1. orthorhombic barium bromide: LDA volume 31.5 Å³/atom; vs measured: volume 33.90 Å³/atom (diffraction)